Simulation summary

Q: What does Boltzmann equation in PET-MAD, on a structure that the potential relaxed and DFT didn't give for the rhodium sulfide Rh₂S₃ (space group R3̄c) (temperature: 300)?
A: The off-diagonal share of the lattice thermal conductivity at 300 K in an MLIP-based BTE calculation is 1 %, the MLIP-BTE ratio of four-phonon to total scattering for heat-conducting modes at T = 300 K is 3 % and the phonon mean-free-path at a normalised accumulated thermal conductivity of 0.5 at 300 K (Peierls–Boltzmann equation, ML interatomic potential) is 88.6 nm.

Task: estimate the r2SCAN+U result for A-site-ordered perovskite LaCu₃Fe₄O₁₂.
Answer: max. atomic moment 3.92 μ_B, μ_0M_s 0.00 T and energy change from FM to the most stable non-FM ordering -187 meV per magnetic atom
In the lab, it shows an ordered moment of 4.03 μB (for Fe, 50 K, neutron powder diffraction).

Q: What does HSE06+D3 give for the hafnium selenide HfSe₃ (space group P2₁/m)?
A: The theoretical smallest direct gap is 1.04 eV, the theoretical band gap including spin-orbit coupling is 0.54 eV, the crystallographic density Dx is 7.75 g/cm³ and the ΔE vs. competing phases is -58 meV atom⁻¹.
Experiment gives HfSe3 (P21/m) an optical gap of 1.02 eV (ZrSe3 type, diffuse reflectance spectroscopy).

Q: What does r2SCAN+rVV10 give for AgWO3(OH)·H2O (space group P21)?
A: The crystallographic density Dx is 6.05 g/cm³ and the ΔE vs. competing phases is 24 meV atom⁻¹.

Task: estimate the PBE, from the optical spectrum result for intermetallic LiMgPd (space group Pnma) (wavelength: 633, thickness: 10).
Answer: conduction-electron plasma energy 5.70 eV

Task: estimate the MACE-MPA-0 (machine-learned potential) result for the strontium mercury oxide SrHgO₂ (space group R3̄m) (biaxially strained by +1.5% in the (0001) plane, cell otherwise fixed).
Answer: strain energy 3.140 meV atom⁻¹ and average in-plane stress (σxx + σyy)/2 (tensile > 0) 1.530 GPa

Q: What does DD-r2SCANH with spin-orbit coupling give for the sodium magnesium tin sulfide Na₂MgSnS₄ (space group I4̄)?
A: The excess of the smallest direct bandgap over the fundamental bandgap at the DD-r2SCANH level is 0.00 eV.

Task: estimate the r2SCAN meta-GGA result for the rubidium calcium tantalum oxide RbCaTaO₄ (space group R3̄).
Answer: heat of formation -2.96 eV atom⁻¹

Task: estimate the r2SCAN+rVV10 result for CdI2 (space group P21/c).
Answer: magnetic moment per atom 0.00 μB/atom

Task: estimate the r2SCAN meta-GGA result for La₂O(CN₂)₂ (space group Pm).
Answer: heat of formation -1.40 eV atom⁻¹

Task: estimate the PBE0 result for Cs2NaLuCl6 double perovskite (space group Fm-3m).
Answer: heat of formation -2.31 eV atom⁻¹
Measurements on it find a formation enthalpy of -2.48 eV/atom (ideal cryolite (elpasolite), cubic, single crystal, 298 K, solution calorimetry with thermochemical cycle).

Task: estimate the SevenNet-0 (machine-learned potential) result for the beryllium zinc sulfide BeZnS₂ (space group P3m1).
Answer: Hill-averaged shear modulus GH 35.85 GPa, Young's modulus (Voigt–Reuss–Hill average) 92.91 GPa, elastic modulus C11 122.5 GPa, elastic modulus C12 54.05 GPa, elastic modulus C13 44.04 GPa and elastic modulus C33 154.6 GPa

Task: estimate the PBEsol with the coupling to phonons result for NaLi4 (space group R-3m).
Answer: linear specific heat coefficient 7.51 mJ/(mol K²)

Q: What does SevenNet-0 (machine-learned potential) give for the ruthenium tantalum oxide RuTa₃O₈ (space group R3̄)?
A: The frequency of the lowest Γ-point optical mode (negative values denote imaginary frequencies) is -74.25 1/cm.

Q: What does DFT (PBEsol) give for α-GeTe (space group R3m) (-3% uniaxial strain along [1-100])?
A: The transverse wave speed cT in a polycrystalline solid is 2.256 km s⁻¹ and the ΘD (elastic) is 250.8 K.
Experimentally, unstrained GeTe (R3m) has a transverse speed of sound of 1.8 km/s (polycrystal, resonant ultrasound spectroscopy). Experimentally, unstrained GeTe (trigonal, distorted NaCl, R3m) has a Debye temperature of 205 K (calorimetric, three-dimensional Debye fit, 50 K to room temperature).

Task: estimate the HSE06 hybrid DFT result for SrB₄O₇ (space group Pmn2₁).
Answer: theoretical bandgap energy 9.30 eV
Experiment gives it an optical gap of 10.33 eV (orthorhombic Pmn21, optical absorption edge).

Q: What does r2SCAN meta-GGA give for the barium nickel silicide BaNi₂Si₄ (space group I4/mmm)?
A: The heat of formation is -0.31 eV atom⁻¹.

Task: estimate the DFT (PBEsol) result for Ta3Nb3CN2 (space group P3m1).
Answer: cell length a 3.102 angstrom, c-axis lattice parameter 14.51 angstrom, crystallographic density Dx 11.83 g/cm³, average distance from each atom to its closest neighbor 2.162 angstrom, shortest Ta–X distance (X in the first shell) 2.149 angstrom and largest Ta–ligand distance in the first coordination shell 2.173 angstrom

Q: What does r2SCAN+rVV10 with independent particles and HSE06's gap, where absorption reaches 1 per μm give for MgCl2 (space group Pnma) (gap: HSE06, wavelength: 589, thickness: 500)?
A: The photon energy at which the absorption coefficient reaches 1 μm⁻¹ is 6.88 eV.

Task: estimate the r2SCAN+D3(BJ) result for AlB₂N₃ (space group Cmc2₁).
Answer: average electron effective mass 0.45 m0

Task: estimate the DFT (PBEsol) result for MgAl₂O₄ spinel (-3% strain applied along the [001] axis).
Answer: frequency of the lowest Γ-point optical mode (negative values denote imaginary frequencies) 244.9 1/cm, κl,avg (300 K) 34.24 W/m-K, lattice thermal conductivity perpendicular to the c axis at 300 K 33.52 W/m-K, κph ∥ c at 300 K 35.68 W/m-K and average lattice thermal conductivity of the isotopically pure crystal at 300 K 34.63 W/m-K
As measured, unstrained MgAl2O4 (spinel, Fd-3m) has a thermal conductivity of 0.15 W/(cm K) (single crystal, 298 K) and a thermal conductivity of 14.6 W/(m K) (298 K).

Task: estimate the r2SCAN+rVV10 result for intermetallic MgAl₄ (space group P6₃/mmc).
Answer: mean atomic volume 17.0 Å3/atom

Task: estimate the DFT (PBEsol) result for the tin lead oxide SnPb₃O₈ (space group Immm).
Answer: mean Sn–neighbor distance (6 nearest neighbors) 2.089 angstrom

Q: What does PBEsol with the coupling to phonons give for intermetallic Li₂IrIn (space group F4̄3m)?
A: The linear specific heat coefficient is 3.61 mJ/(mol K²).

Q: What does r2SCAN meta-GGA give for CaCO3 (space group Cmcm)?
A: The crystallographic density Dx is 2.63 g/cm³, the ΔE vs. competing phases is 26 meV atom⁻¹ and the cohesion energy is 6.05 eV atom⁻¹.
Experiment gives CaCO3 (R-3c) a cohesive energy of 2849.3 kJ/mol (298.15 K, enthalpy of atomisation at 298 K). Experiment gives CaCO3 (calcite, R-3c) a density of 2.71 g/cm³ (at STP).

Q: What does DFT (PBE) give for zinc blende SnGe (110) (slab thickness 6.6 Å, H-passivated)?
A: The surface energy referenced to the bulk and molecular H₂ is 0.406 J/m2.

Q: What does DFT (PBE) give for GdHS (space group P6̄m2)?
A: The mean atomic volume is 15.7 Å3/atom.

Q: What does DFT (PBEsol) give for Ir (biaxially strained by +3% in the (001) plane)?
A: The ab-plane electron-phonon resistivity at 300 K is 5.572 μΩ cm, the phonon-limited electrical resistivity ρc at 300 K is 6.010 μΩ cm, the total EPC strength λ is 0.482 and the electron MFP at 300 K is 7.085 nm.
As measured, unstrained Ir (Fm-3m) has a resistivity of 5.3 μΩ cm (298 K, near room temperature) and an electron–phonon coupling constant of 0.33 (by McMillan's formula, from Tc and Debye temperature with mu* = 0.13). As measured, unstrained Ir (fcc, Fm-3m) has a resistivity of 5.3 μΩ cm (273 K).

Task: estimate the r2SCAN meta-GGA result for the potassium iron oxide KFe₄O₇ (space group P312).
Answer: max. atomic moment 3.56 μ_B, μ_0M_s 0.00 T, abs(P(EF)) 0.0 % and energy change from FM to the most stable non-FM ordering -412.5 meV per magnetic atom

Q: What does DFT (PBEsol) give for millerite (NiS) (space group R3m) (biaxially strained by -2% in the (0001) plane)?
A: The theoretical bandgap energy is 0.00 eV.
As measured, unstrained NiS (hexagonal NiAs-type, low-temperature phase, P63/mmc) has a band gap of 0.15 eV (single crystal, optical reflectivity).

Task: estimate the DFT (PBEsol) result for hcp Ag (space group P6₃/mmc) (remark: without LO-TO splitting).
Answer: highest phonon wavenumber at q = 0 (without LO–TO splitting) 174 1/cm

Task: estimate the r2SCAN meta-GGA result for RhAuSnBi3 (space group Cm).
Answer: crystallographic density Dx 11.36 g/cm³, cohesion energy 3.22 eV atom⁻¹ and density of states at the Fermi energy 0.49 per eV per atom